Calculated properties

Formula  Symmetry  System  Method  Remark  Result  expt.
HfSeH2  R-3m  2D sheet, 2 monolayers  HSE12s+SOC  -  computed minimum vertical band gap 1.648 eV; directional harmonic mean hole mass ⟨1/m_h*⟩⁻¹ 0.420 m0  -
HgTl2SiSe4  I-42m  -  hybrid DFT (HSE06)  -  lowest optical-branch frequency at the BZ center (negative for an imaginary mode) 14.02 cm-1  -
Ca2Sb  I4/mmm  at a temperature of 600 K  r2SCAN+rVV10  -  phonon frequency below which 50% of the heat is carried for a grain size of 100 nm 69 cm-1; phonon frequency below which 90% of the heat is carried for a grain size of 100 nm 184 cm-1  -
Al4Ni5Ti  P4/mmm  -  DFT (r2SCAN)  -  bulk modulus B 175 GPa  -
Sm4O4Se3  Amm2  -  DFT (r2SCAN)  -  rms vibrational amplitude of Se in the a direction at 298 K 0.119 Å; root mean square displacement (RMSD) of Se along the crystallographic b axis at 298 K 0.092 Å; 298 K rms displacement ⟨u_c²⟩^(1/2) of selenium atoms 0.089 Å  -
calcium thioaluminate  I422  under uniaxial strain of +1.6% in the [100] direction, other dimensions fixed  DFT (r2SCAN)  doubtful  m_e* 0.71 m0  -
NaBi2USe6  R3  -  r2SCAN+rVV10 shifted to the HSE06 gap  -  computed offset of the absorption onset above the band gap 0.21 eV; E_onset (direct absorption, α = 10/μm) 2.09 eV; α_direct at λ = 589 nm 11 per μm; ideal solar cell efficiency η (thickness L = 0.5 μm, direct absorption) 22.8 %  -
BiYTe3  R3m  -  hybrid DFT (HSE06)  -  computed direct gap E_g^dir 1.41 eV; computed band gap including spin-orbit coupling 0.13 eV; computed direct gap E_g,dir with spin-orbit coupling included 0.13 eV  -
FeNi2  P-3m1  -  BEEF-vdW  -  computed bandgap energy 0.00 eV  -
NaBr(100) grown on CsCl(100)  -  -  r2SCAN+rVV10  -  separation work 0.285 J/m²; shortest nearest-neighbour distance across the interface 2.65 Å; interface dipole Δ -0.269 eV  -
C4H3N3  Pc  +4.5% uniaxial strain along [001], other dimensions held  HSE06+D3  -  computed bandgap energy 5.53 eV  -
FeSiO4  Cmcm  double counting: following, bands: pbesol, kelvin: 600  PBEsol+DMFT at 600 K, paramagnetic  -  E_g (DMFT, paramagnetic) 0.6 eV; maximum single-axis long-lived local moment of the paramagnetic phase from DMFT 3.88 Bohr magnetons; largest equal-time local moment ⟨m_z²⟩^(1/2) from dynamical mean-field theory (DMFT) 3.99 Bohr magnetons  -
Pt2MgSc2La  P-3m1  -  DFT (r2SCAN)  -  La 5d PDOS per atom integrated over occupied states 2.4; DOS-weighted average of E − E_F over occupied La 5d states -1.88 eV; La 4f PDOS per atom integrated over occupied states 0.1; DOS-weighted average of E − E_F over occupied La 4f states -1.83 eV; Sc 3d PDOS per atom integrated over occupied states 1.9; DOS-weighted average of E − E_F over occupied Sc 3d states -2.14 eV  -
Ti6FeSbO16  C2/m  -  derived from displacements and Berry phases for the dielectric response (r2SCAN+U)  -  lowest polar phonon frequency 71 cm-1  -
FeRh4Al5  P4/mmm  -  DFT (r2SCAN)  -  computed bandgap energy 0.00 eV  -
Ga2Ag2Mg  I4/mmm  -  DFT (r2SCAN)  -  DOS at E_F 0.34 per eV per atom  -
Y4N2Se2S  C2/m  at 300 K  DFT (r2SCAN)  -  a-axis phonon thermal conductivity κ_ph 5.7 W/(m K); κ_ph ∥ b 8.6 W/(m K); κ_L,c 5.4 W/(m K)  -
YSi2  P6/mmm  (0001) surface, ending in 2 Si over Y  DFT (r2SCAN)  -  workfunction 4.43 eV  YSi2 (phase not stated): work function = 3.48 eV (thermionic emission)
Al2Ca2Se5  P-3m1  at a temperature of 600 K  r2SCAN+rVV10  -  lattice thermal conductivity κ_L 3.7 W/(m K); monoisotopic lattice thermal conductivity 3.8 W/(m K); κ_lat (grain size 100 nm) 2.8 W/(m K); thermal diffusivity α (lattice only) 2.3 mm²/s; volumetric heat capacity at constant volume 1.58 MJ/(m³ K); mode-heat-capacity-weighted average anharmonic linewidth as a percentage of frequency 2.5  -
layered perovskite lanthanum dititanate  P21  -  DFT (r2SCAN)  -  rms vibrational amplitude of O in the a direction at 298 K 0.081 Å; root mean square displacement (RMSD) of O along the crystallographic b axis at 298 K 0.086 Å; 298 K rms displacement ⟨u_c²⟩^(1/2) of oxygen atoms 0.087 Å  -
L12 SnPt3  -  -  DFT (r2SCAN)  without LO-TO splitting  ω_max(Γ) 171 cm-1  -
wurtzite aluminum nitride  P63mc  ε_biax = -3.6% in the (10-10) plane, all other strains zero  DFT (PBEsol)  -  strain energy per atom 43.16 meV atom⁻¹; mean in-plane stress (negative in compression) -19.41 GPa  -
Y0.25Sr0.75B6  Pm-3m  random-alloy phase  DFT (r2SCAN)  -  formation enthalpy -0.52 eV atom⁻¹  -
W2CuLaO8  P-1  hole carriers  r2SCAN + spin-orbit coupling  The undoped crystal's own electrons and holes change the coefficient by 10 μV/K or more up to 10¹⁸ per cm³ at 900 K, and the second set's often at heavier doping and lower temperature too. Those values hang on the gap, and on giving electrons and holes the same relaxation time. r2SCAN usually makes a gap too narrow. HSE06 gives these bands a gap of 2.63 eV  maximum PF/τ at 300 K 7.1 ×10¹⁰ W/(m K² s); maximum PF/τ at 600 K 8.8 ×10¹⁰ W/(m K² s); maximum PF/τ at 900 K 7.8 ×10¹⁰ W/(m K² s)  -
BiScO3  Cc  external pressure of 5 GPa  PET-MAD-S 1.6 (machine-learned potential)  -  mean atomic volume 13.1 Å³/atom  BiScO3 (C2) at ambient pressure: volume = 13.73 Å³/atom (diffraction)
Ir2ZrHfLa  I-4m2  -  DFT (r2SCAN)  -  bare Drude plasma energy 3.56 eV; minimum principal-axis bare plasma energy ħω_p,min 3.03 eV; energy of the lowest-lying plasmon 12.66 eV; localized surface plasmon resonance quality factor −ε_1/ε_2 at 633 nm 0.05; solar absorptance at zero transmittance 46 %; visible light transmission (VLT) through a 10 nm film 29 %  -
SnMgLa  I4/mmm  -  DFT (r2SCAN)  -  shortest Mg–Sn distance 3.14 Å; shortest La–Sn distance 3.29 Å  -
NiGe(001) grown on Li2Se(111)  -  -  r2SCAN+rVV10  this method failed a lab check: work of separation  separation work 0.53 J/m²  -
SnAu2BaSe4  I222  at a temperature of 300 K  r2SCAN+rVV10  -  third-order anharmonic force in classically sampled thermal configurations as a percent of the harmonic force 22; percentage contribution of four-phonon processes to the scattering of heat-carrying phonons 13; off-diagonal contribution to lattice thermal conductivity in percent 9  -
luzonite Ga3AlAs4  P-43m  -  hybrid DFT (HSE06)  -  computed direct gap E_g^dir 1.66 eV; computed band gap including spin-orbit coupling 1.55 eV; computed direct gap E_g,dir with spin-orbit coupling included 1.55 eV  Ga0.75Al0.25As (alloy, F-43m): band gap = 1.81 eV (film, 300 K, direct, reflectivity)
GaZn5Rh6  Cmmm  -  DFT (r2SCAN)  -  r2SCAN resistivity of a square wire of width 8 nm at 300 K, including any spin-orbit correction 14.8 μΩ-cm; τ_Drude(300 K) 25.8 fs; phonon-limited resistivity at 77 K from the Ziman formula (r2SCAN, including any spin-orbit correction) 0.70 μΩ-cm; intraband plasma energy at the r2SCAN level 6.71 eV; r2SCAN phonon-limited temperature coefficient of resistivity α at 300 K with any correction for spin-orbit coupling 0.357 % per K; maximum-to-minimum directional resistivity ratio from r2SCAN with any spin-orbit coupling correction 1.06  -
cubic Laves phase Co2Ta  -  dilute Pt impurity  DFT (r2SCAN)  it replaces Ta; with a chemical potential of -0.41 eV for the replaced atom  solution energy relative to the elemental solute -1.44 eV  -